Simulation summary

formula & space group & theory & remark & result & observed \\
\hline
AlGa2N3 & Cmc21 & LDA & - & computed E_gap 2.83 eV & AlGa2N3 (alloy, P63mc): band gap = 4.09 eV (film, photoluminescence peak) \\
Li4RhH5 & I4/mmm & r²SCAN & - & visible light transmittance of a 10 nm film 80 %; bandwidth of hyperbolic dispersion 0.00 eV; mean interband ε″ (800–2500 nm) 7.3 & - \\
Y3MnB7 & Cmcm & r²SCAN & - & volume scaling exponent of the magnetic moment 2.67; bulk modulus under hydrostatic loading 163 GPa & - \\
ScMgIr2 & P4/mmm & r²SCAN & - & volume per atom 15.6 Å3/atom & - \\
CrF2 & P21/c & r2SCAN+U & - & formation energy per atom -2.69 eV per atom & formation enthalpy = -757 kJ/mol, or -2.62 eV/atom (298 K) \\
Y2ZrO5 & Pnma & r²SCAN & - & Fröhlich α (electrons) 1.97; e⁻ polaron binding energy 153 meV; e⁻ polaron eff. mass 1.1 mₑ; hole Fröhlich coupling constant 2.60; h⁺ polaron binding energy 204 meV; hole-polaron mass m_pol 2.2 mₑ & - \\
SrYAl6 & Pmm2 & r²SCAN & metallic, and in good metals electrons carry most of the heat & B/G ratio 1.67; longitudinal wave velocity 5.74 km s⁻¹; transverse elastic wave velocity vt 3.31 km s⁻¹; Debye velocity 3.68 km s⁻¹; θD 395 K; minimum lattice thermal conductivity κ_min 0.89 W/m·K & - \\
C14H16N2O & P-1 & r2SCAN+rVV10 & - & average Bader volume per C atom 9.6 Å^3; average Bader volume per H atom 6.1 Å^3; average Bader volume per O atom 18.2 Å^3; average Bader volume per N atom 14.7 Å^3 & - \\